Computed values

PBEsol gives RhNaCs2F6 (Fm-3m, cubic) (+4.5% (001) biaxial strain) a lowest optical phonon at the zone centre (negative if imaginary) of 59.94 cm⁻¹, a mean electronic relative permittivity of 2.543, a long-wavelength refractive index (mean over directions) of 1.595 and a birefringence (extraordinary less ordinary index) of -0.007. r2SCAN+rVV10 gives ThRhSb (F-43m) a vibrational free energy (50 K) of 21 meV/atom, a vibrational free energy (100 K) of 15 meV/atom, a vibrational free energy (200 K) of -11 meV/atom, a vibrational free energy (298 K) of -49 meV/atom, a vibrational free energy (600 K) of -208 meV/atom and a vibrational free energy (1000 K) of -479 meV/atom. r2SCAN+U+rVV10 predicts that VMg5I12 (C2/m, monoclinic) has a net moment of 0.00 μB per atom. r2SCAN+SOC gives conduction electrons in PdP2O6 (C2/c, monoclinic) a Seebeck coefficient at 300 K (doping 1e+18 per cm³) of -691 μV/K, a Seebeck coefficient at 300 K (doping 1e+19 per cm³) of -493 μV/K, a Seebeck coefficient at 300 K (doping 1e+20 per cm³) of -297 μV/K and a Seebeck coefficient at 300 K (doping 1e+21 per cm³) of -120 μV/K. r2SCAN+rVV10 with HSE06 band edges gives a vacant Tb site in RhTb7I12 (R-3, rhombohedral) (under growth conditions most conducive to the defect, on the 3a site at (0, 0, 0)) (remark: further charges may be stable) a formation energy with Fermi level in mid gap of 0.16 eV. r2SCAN predicts that Sr2Ca6RhAu (Fm-3m) has a bulk over shear modulus of 1.86, a longitudinal sound speed of 3.77 km/s, a transverse sound speed of 2.11 km/s, a mean sound speed of 2.35 km/s, a Debye temperature of 208 K and a minimum lattice thermal conductivity of 0.39 W/(m K). r2SCAN+rVV10 predicts that InSr11Sb9 (Iba2, orthorhombic) has a mean electron mass of 1.60 electron masses. r2SCAN gives Cu5Pd2Fe (Pbam, orthorhombic) a plasma frequency of 5.00 eV, a rms Fermi velocity of 5.11 ×10⁵ m/s, a resistivity times mean free path of 13.3 ×10⁻¹⁶ Ω m², a lowest plasma frequency of 4.76 eV, a highest plasma frequency of 5.22 eV and a resistivity times mean free path along best axis of 10.8 ×10⁻¹⁶ Ω m². r2SCAN gives PuZrF6 (Fm-3m) a net moment of 0.75 μB per atom. r2SCAN gives calcium orthoborate (Ca3(BO3)2) (Pnnm, orthorhombic) an energy above hull of 28 meV/atom, a cohesive energy of 6.36 eV/atom and a density of 2.90 g/cm³. In experiments on Ca3(BO3)2 (R-3c), the density is 3.1 g/cm³. r2SCAN predicts that Al2Sr10ClF25 (Fd-3m, cubic) has a mean electron mass of 0.51 electron masses. r2SCAN predicts that Nb2Fe5SiB2 (P4/mbm) has a resistivity times mean free path along worst axis of 61.1 ×10⁻¹⁶ Ω m². r2SCAN+rVV10 gives LiN3O4·2H2O (C2/c) a gap slope with pressure of -81.9 meV/GPa, a computed gap slope with log volume of 1.79 eV, a computed least direct gap slope with log volume of 1.28 eV and a hydrostatic bulk modulus of 21.8 GPa. r2SCAN+rVV10, against HSE06's band edges predicts that Co at an interstitial site in ordered Hg0.25Cd0.75S (P-43m, cubic) has a defect's deepest level, from the nearer band edge of 0.24 eV. r2SCAN predicts that CaIr2Al3 (Cmcm) (remark: metallic, and in good metals electrons carry most of the heat) has a bulk over shear modulus of 2.22, a longitudinal sound speed of 4.72 km/s, a transverse sound speed of 2.51 km/s, a mean sound speed of 2.80 km/s, a Debye temperature of 317 K and a minimum lattice thermal conductivity of 0.79 W/(m K). r2SCAN+rVV10 predicts that ordered Ba3BiSb0.5P0.5 (P21/c, monoclinic) has an electron mass (at 19° from a) of 0.22 m_e, an electron mass (along b) of 0.23 m_e and an electron mass (at 19° from the normal to the ab plane) of 0.26 m_e. r2SCAN with HSE06 band edges gives Mn incorporated on the Sn sublattice in ordered BeSn0.5Ge0.5P2 (I-4, tetragonal) a zero phonon line (electron capture at charge 0) of 1.07 eV. r2SCAN+rVV10 predicts that PuScTl2Se4 (P2/m, monoclinic) has an electrons per atom (filled shells, Tl 6s) of 1.9, a band centre from the valence band top (filled shells, Tl 6s) of -4.98 eV, an electrons per atom (filled shells, Tl 6p) of 0.9, an electrons per atom (filled shells, Sc 3d) of 1.6, an electrons per atom (filled shells, Pu 6d) of 2.1 and an electrons per atom (filled shells, Pu 5f) of 5.3. PET-OMat-S (machine-learned potential) predicts that HfRb2Br6 (I4/m, tetragonal) has a volume of 37.3 Å³ per atom. r2SCAN+D3(BJ) predicts that MoTaNb2Se8 (Pmm2, orthorhombic) has a computed band gap of 0.00 eV. r2SCAN with HSE06 band edges gives Nd incorporated on the Ga sublattice in ordered Ga0.25Al0.75N (P-43m, cubic) a unpaired electrons outside 4f shells (charge +1) of 1 and a unpaired electrons outside 4f shells (charge 0) of 0.00. r2SCAN+rVV10 gives ScAl3 (110) on CuGaTe2 (110) (remark: this method failed a lab check: work of separation) a work of separation of 1.54 J/m². PET-OMAD-S (machine-learned potential) predicts that LaCa3Se4 (Cmmm, orthorhombic) (uniaxial strain ∥ [010]: -1.5%) has a volume of 25.5 Å³ per atom. r2SCAN predicts that CoPd5Se (P4/mmm) has an electrons per atom (filled shells, Co 3d) of 7.4, a band centre from the Fermi level (filled shells, Co 3d) of -3.08 eV, an electrons per atom (filled shells, Pd 4d) of 9.3, a band centre from the Fermi level (filled shells, Pd 4d) of -2.93 eV, an electrons per atom (filled shells, Se 4p) of 4.3 and a band centre from the Fermi level (filled shells, Se 4p) of -5.56 eV. r2SCAN predicts that RhAcSiN (P4/nmm, tetragonal) has a plasma frequency of 3.87 eV, a rms Fermi velocity of 5.93 ×10⁵ m/s, a resistivity times mean free path of 20.2 ×10⁻¹⁶ Ω m², a lowest plasma frequency of 3.71 eV, a highest plasma frequency of 4.16 eV and a resistivity times mean free path along best axis of 18.2 ×10⁻¹⁶ Ω m². r2SCAN+U predicts that ZrCr2NiO6 (Pca21, orthorhombic) has an energy of formation of -2.53 eV per atom. r2SCAN gives Pd2MgSr8 (C2/m, monoclinic) a resistivity times mean free path along worst axis of 36.9 ×10⁻¹⁶ Ω m². r2SCAN gives Pd4Mg3Sc2 (P-3m1, trigonal) a states at the Fermi level per eV per atom of its element (Sc 3d) of 0.82 and a states at the Fermi level per eV per atom of its element (Pd 4d) of 0.18. r2SCAN+U gives Ba2NiSeO6 (R-3m) a bulk modulus of 105 GPa. r2SCAN predicts that monoclinic AlGaO3 has a bulk over shear modulus of 2.03, a longitudinal sound speed of 8.10 km/s, a transverse sound speed of 4.42 km/s, a mean sound speed of 4.93 km/s, a Debye temperature of 685 K and a minimum lattice thermal conductivity of 2.1 W/(m K). HSE06 gives stannite Cu2ZnGeSe4 (I-42m) (+0.75% biaxial strain in the (110) plane) a volume of 22.3 Å³ per atom. When unstrained Cu2ZnGeSe4 (I-42m) is measured, the volume is 21.73 Å³/atom (diffraction). BEEF-vdW predicts that Cd3ZnS3Te (P3m1) (+3% biaxial strain in the (0001) plane, other dimensions held) (remark: without LO-TO splitting) has a top optical phonon of 285 cm⁻¹.